{"formula": "Cs2PtCl6", "sg": "Fm-3m, #225", "xc": "HSE06@PBE", "calculated E_g (direct) [eV]": 3.436, "observed": "optical gap 2.16 eV (powder)"}
{"formula": "half-Heusler ScNiSb", "sg": "F-43m", "case": "at 10 GPa", "xc": "HSE06", "calculated E_g (direct) [eV]": 1.902}